Crystal & Space group & System & observed & Theory & Remark & Result \\
\hline
Hf8FeZn2 & C2/m & - & - & r2SCAN & - & principal EFG component V$_{zz}$ at the Fe site 1.92 ×10²¹ V/m²; quadrupole asymmetry parameter for iron 0.94; principal EFG component V$_{zz}$ at the Zn site 2.13 ×10²¹ V/m²; quadrupole asymmetry parameter for zinc 0.87; Zn quadrupolar coupling magnitude 6.27 MHz; highest nuclear quadrupole resonance frequency of zinc 1.70 MHz \\
Cu2ZrTeSeS & C2/m & - & - & HSE06+SOC & - & Seebeck coefficient S (undoped, DOS scattering, 600 K) 495 μV/K; Seebeck coefficient S (undoped, DOS scattering, 900 K) 364 μV/K \\
CdAg$_2$GeTe$_4$ & I$\bar{4}$2m & - & - & PET-MAD-S 1.6+D3(BJ) (machine-learned potential) & - & lowest zone-center optical phonon frequency (negative if imaginary) 30.03 cm⁻¹ \\
CrInF$_3$ & C2/m & - & - & r2SCAN+U+rVV10 shifted to the HSE06 gap & - & refractive index n (λ → ∞) 2.58; electronic contribution to the dielectric constant 6.65; zero-frequency electronic birefringence Δn(0) 1.467; birefringence Δn at 589 nm 0.752; absorption threshold for vertical transitions at α = 1 μm⁻¹ 1.61 eV \\
IrNi$_3$ & Pmm2 & Mössbauer hyperfine parameters of 193Ir & - & r2SCAN & - & Ir IS vs. Ir metal 1.00 mm/s \\
NiCoNb$_4$ & I422 & - & - & r2SCAN & - & per-axis rms displacement of Nb atoms from equilibrium at 0 K 0.036 Å; per-axis rms displacement of Co atoms from equilibrium at 0 K 0.039 Å; per-axis rms displacement of Ni atoms from equilibrium at 0 K 0.038 Å \\
Sr-ended SrHfO$_3$ (101) (orthorhombic perovskite type) covered by W (110) & - & - & - & r2SCAN+rVV10 & this method failed a lab check: a work of adhesion's change between two substrates & ideal work of separation (W$_{sep}$) 1.19 J/m2; work of adhesion (capped at twice the metal surface energy) 1.19 J/m2; Young's contact angle 134 deg \\
GaMo$_2$C MAX phase & - & (0001) in-plane biaxial strain of +2% & - & TASK & - & mean density of states in a window of roughly ±0.2 eV centred on E$_F$ 0.509 states/eV per atom \\
ZnO (zinc oxide) & - & Si$_{\mathrm{Zn}}$-V$_{\mathrm{O}}$ complex & - & PBE0 & Si_Zn–v_O(+4) may not be converged & (2+/4+) level relative to the valence band maximum 1.77 eV \\
Sn$_4$BaSb$_2$ & R$\bar{3}$m & - & - & r2SCAN+rVV10 & - & K$_0$ 30 GPa \\
D03 GaFe$_3$ & - & Pb$_{\mathrm{Ga}}$, 1 out of 8 & - & r2SCAN & doubtful & net magnetic moment of the simulation cell (spin only) 61.31 Bohr magnetons \\
Y(0001) on LiTaO3(11−20) (lithium niobate structure) & - & - & - & r2SCAN+rVV10 & - & separation between the metal and substrate slabs 1.16 Å \\
mcconnellite (cuprous chromite) & - & - & ordered moment = 2.8 μB (single crystal, for Cr, 5 K, neutron diffraction) & r2SCAN+U & - & maximum local magnetic moment 2.44 Bohr magnetons; magnetisation μ$_{0M}$ 0.00 T; E(lowest non-FM order) − E(FM) -7 meV per magnetic atom \\
AlFeLaGe$_2$ & P3m1 & - & - & r2SCAN & - & crystallographic density D$_x$ 5.61 g cm⁻³; decomposition energy (negative if stable) 159 meV/atom; cohesive energy 4.39 eV per atom; electronic density of states at the Fermi level N(E$_F$) 0.34 per eV per atom \\
Al$_3$AgSc$_3$Ge$_2$ & P$\bar{6}$2m & - & - & PBEsol & - & lowest zone-center optical phonon frequency (negative if imaginary) 104.2 cm⁻¹; 300 K lattice-scattering resistivity in the basal plane 48.16 micro-ohm cm; c-axis ρ$_e$-ph at room temperature 97.56 micro-ohm cm; electron-phonon coupling constant λ 0.507; electron mean free path at room temperature 3.749 nm \\
Ga$_4$Pb$_3$CaO$_{10}$ & P1 & - & - & PBEsol & - & formation energy per atom -1.71 eV per atom \\